Calculations on B2 C1 La1 (Pbam, No. 55) with r2SCAN yield a resistivity × MFP, worst axis of 30.8 ×10⁻¹⁶ Ω m².
Calculations on the (100) surface of CuAs2O6 (C2/c) (ending in half a plane of Cu over O) with r2SCAN yield a Cu magnetic moment (topmost sites, within atomic spheres) of 0.61 μB.
With MGGAC, we obtain for Au<sub>Ga</sub> in α-Ga<sub>2</sub>O<sub>3</sub> (x_Au = 6.25%) a total magnetic moment per cell of 1.998 μB and a maximum spin magnetic moment on a single atom of 0.998 μB.
With PET-OMat-S (machine-learned potential), we obtain for Li1 Nb1 Pt1 Zn1 (F-43m, No. 216) an atomic volume of 14.9 Å³/atom.
With r2SCAN, we obtain for Mn1 Ru1 Sn1 (201) (Pnma, No. 62) a γ<sub>surf</sub> of 1.28 J m⁻².
Calculations on O<sub>i</sub> in Al2 B2 Ba1 O7 (R32, No. 155) (optimal growth conditions for forming the defect) with r²SCAN with HSE06 band edges yield a charge-state +2 formation energy (E<sub>F</sub> at the VB maximum) of 1.95 eV, a charge-state +1 formation energy (E<sub>F</sub> at the VB maximum) of 1.41 eV, a charge-state 0 formation energy (E<sub>F</sub> at the VB maximum) of 2.29 eV, a charge-state -1 formation energy (E<sub>F</sub> at the VB maximum) of 5.35 eV and a charge-state -2 formation energy (E<sub>F</sub> at the VB maximum) of 8.92 eV.
With HSE06, we obtain for Al4 As3 Sb1 (100) (P-43m, No. 215) (half a layer of SbAs termination above 2 Al, from the bulk band edges) a surface electron affinity (EA) of 4.37 eV.
In the lab, InP (P63mc) shows a = 4.142, c = 6.801 Å (nanostructure, X-ray diffraction). In the lab, unstrained InP (F-43m) shows a density of 4.79 g/cm³ (theoretical density). Calculations on wurtzite InP (biaxial ε<sub>∥</sub> = -2.4%, (10-10) plane) with HSE06 yield a c lattice constant of 6.668 Å, a crystallographic density D<sub>x</sub> of 4.863 g cm⁻³, an average nearest-neighbor distance of 2.524 Å, a smallest first-neighbour distance of phosphorus of 2.524 Å, a longest P bond length in the first coordination shell of 2.543 Å and a perpendicular strain ε<sub>⊥</sub> along the (10-10) normal of 1.822 %.
Calculations on Be2 H8 Na1 Rb3 (P-3m1, No. 164) with r2SCAN yield a K/G of 1.48, a longitudinal wave speed c<sub>L</sub> of 4.09 km s⁻¹, a shear wave velocity of 2.44 km s⁻¹, a Debye-averaged speed of sound of 2.70 km s⁻¹, a Debye characteristic temperature of 325 K and a κ<sub>ph</sub>,min of 0.82 W/mK.
Calculations on Fr2Ga2As2O (C2/m) with r²SCAN+rVV10 yield an enthalpy of formation of -0.97 eV atom⁻¹.
With PET-MAD-S 1.6 (machine-learned potential), we obtain for As1 Bi1 In3 Na2 Rb1 (P3m1, No. 156) (remark: without LO-TO splitting) a highest-frequency Γ mode without LO–TO splitting of 207 cm-1.
With r²SCANh, we obtain for Ag1 Cu2 S4 Ta1 (P-42m, No. 111) a calculated minimum vertical gap between the valence and conduction bands of 3.23 eV, a calculated E<sub>gap</sub> with SO coupling of 2.65 eV, a crystallographic density D<sub>x</sub> of 4.89 g cm⁻³ and a signed distance to the hull of all other phases (positive above) of -9 meV per atom.
With r2SCAN, we obtain for the (0001) surface of KNaSO4 (P3m1) a γ<sub>surf</sub> of 0.41 J m⁻².
With r2SCAN, we obtain for Ca3Ta3MoN8 (R-3m) an atomic volume of 12.5 Å³/atom.
Calculations on MnPt2Al8 (Immm) with r2SCAN yield a magnetic moment of 0.00 Bohr magnetons per atom.
With mTASK, we obtain for C<sub>6</sub>H<sub>12</sub>N<sub>2</sub>S<sub>4</sub> (P-1, No. 2) (under 1 GPa pressure) (remark: doubtful) a reciprocal of the direction-averaged inverse hole effective mass of 2.232 m_0.
With HSE06, we obtain for S2 Se1 Te1 Zn4 (Cm, No. 8) (uniaxial [100] strain of +3.6%, laterally clamped) an average nearest-neighbor distance of 2.439 Å, a smallest first-neighbour distance of selenium of 2.474 Å and a longest Se bond length in the first coordination shell of 2.583 Å.
With r2SCAN, we obtain for Be1 K2 S2 (Ibam, No. 72) a formation energy relative to the convex hull of 0.0 meV per atom, a cohesive energy per atom of 3.62 eV atom⁻¹ and a crystallographic density D<sub>x</sub> of 2.14 g cm⁻³.
Calculations on Ag5 O5 Sb1 (C2/m, No. 12) with HSE06 yield a calculated minimum vertical gap between the valence and conduction bands of 1.15 eV, a calculated E<sub>gap</sub> with SO coupling of 0.91 eV and a calculated SOC-corrected minimum direct gap of 1.06 eV.
With r²SCAN+U+rVV10, we obtain for Cl8 Fr3 Mn2 (C2/m, No. 12) a manganese 3d density of states at the Fermi energy per eV per manganese atom of 1.01 and a chlorine 3p density of states at the Fermi energy per eV per chlorine atom of 0.47.
Calculations on v<sub>N</sub> in C<sub>8</sub>H<sub>20</sub>Cl<sub>4</sub>N<sub>2</sub>Pb (P2<sub>1</sub>/c, No. 14) (reservoirs: phases into which the host would decompose) with r²SCAN+rVV10 with HSE06 band edges (remark: further charges may be stable; By its imaginary polar vibration the perfect crystal would distort at 0 K, and these numbers are for the undistorted form) yield a formation energy with the Fermi level at midgap of 0.28 eV.
Calculations on Au1 Ca2 Pd1 (Fm-3m, No. 225) with r2SCAN yield an ε<sub>2</sub> at 3 eV excluding the intraband (Drude) term of 5.5 and an ε<sub>2</sub> at 5 eV excluding the intraband (Drude) term of 5.9.
With HSE06+SOC, we obtain for p-type carriers in Cd1 Cu2 S2 Se2 Si1 (C2, No. 5) a (PF/τ)_max (300 K, abs(S) ≥ 100 μV/K) of 13 ×10¹⁰ W/(m K² s).
Calculations on Ag1 H1 S1 (Aem2, No. 39) with r²SCAN+rVV10 yield an average phonon frequency of the Ag atoms of 88 cm-1, an average phonon frequency of the H atoms of 1183 cm-1 and an average phonon frequency of the S atoms of 226 cm-1.